Computed values

(100)-oriented BiLaSr surface (I4/mmm), 9.8 Å thick layer by PBE → average distance from each atom to its closest neighbor 3.363 angstrom, separation of the film's two opposite outermost atomic planes 7.534 angstrom, smallest interatomic separation 3.217 angstrom
CrWF6 (R-3) by r²SCAN+U → E_form -2.8 eV per atom
multilayer Ti2CO2 MXene by r²SCAN, of the electrons alone → birefringence δ 1.977, refractive index (RI) 3.621
SbBrF2 (P21) by r²SCAN+D4 → atomic volume 21 Å³ per atom
AlFeNd2O6 (P21/c) by HSE06 → ρ_calc 6.89 g/cc
alpha-MoB2 by PBEsol → magnetization M 0.0 μ_B/atom
PaKF6 (P-31c) by HSE06 → computed Eg 6.9 eV
Ge2Se3Cl2 (Imm2) by DD-RSH-CAM with spin-orbit coupling → computed Eg 2.8 eV
MnCr2O4 (I41md) by LDA → maximum site-projected spin moment 4.253 μ_B
(001)-oriented Al2Ga2SiO8 surface (C2/m), 14.9 Å thick layer by PBE0 → computed Eg 4.2 eV
SnCdBaAs2 (Cmc21) by r²SCAN+rVV10 → frequency of the lowest Γ-point optical mode 29 cm-1, top of the phonon spectrum at Γ with the LO–TO correction applied 203 cm-1
gamma-In2Se3 by HSE06@PBE → computed Eg 1.8 eV [measured: band gap 1.81 eV (γ)]
IrSCl3 (P21) by r²SCAN+rVV10 → magnetization M 0.0 μ_B/atom
TiMnI4 (R-3m), double counting: following, kelvin: 600 by PBEsol+DMFT at 600 K, paramagnetic → paramagnetic bandgap Eg calculated with DMFT 1.1 eV, max. long-lived local moment mz (DMFT, PM phase) 4.9 μ_B, maximum instantaneous local moment along a single axis (DMFT) 4.90 μ_B
CuLaGe (P63/mmc) by PBE → ρ_calc 6.85 g/cc, ΔE vs. competing phases -78 meV/atom, cohesive energy 4.50 eV per atom, density of states at the Fermi energy 0.21 per eV per atom
LiNi2H3 (P-3m1) by r2SCAN → magnetization M 0.0 μ_B/atom
V4CN3 (Pm-3m) by r2SCAN → magnetization M 0.0 μ_B/atom
GaSe (P-6m2) by rev-vdW-DF2 → ρ_calc 4.94 g/cc, ΔE vs. competing phases -68 meV/atom [measured: GaSe (phase not stated): density 5.03 g/cm³ (298 K)]
NaTlMnO4 (P-3m1) by r2SCAN → maximum magnetic moment on an individual atom 0.85 μ_B, magnetization 0.11 T, absolute DOS spin polarization at EF 100 %, energy by which FM order is favored over the best competing order 16 meV per magnetic atom
O1-CoO2 (P-3m1) by r²SCAN+U → maximum magnetic moment on an individual atom 1.04 μ_B, magnetization 0.00 T, energy by which FM order is favored over the best competing order -18 meV per magnetic atom
BiNaS2 (Fd-3m) by PBE → ρ_calc 5.04 g/cc, ΔE vs. competing phases -100 meV/atom, cohesive energy 3.19 eV per atom
Mn2O3 (Pbcn) by r²SCAN+rVV10 → atomic volume 10 Å³ per atom [measured: Mn2O3 (Ia-3): volume 10.45 Å³/atom (diffraction)]
HfZrTiSe6 (R3), sheet, 1 layer by rev-vdW-DF2 → E_vac − E_VBM 5.6 eV
BaZnS2 (Pnma) by r²SCAN+rVV10 → ρ_calc 4.53 g/cc, cohesive energy 4.22 eV per atom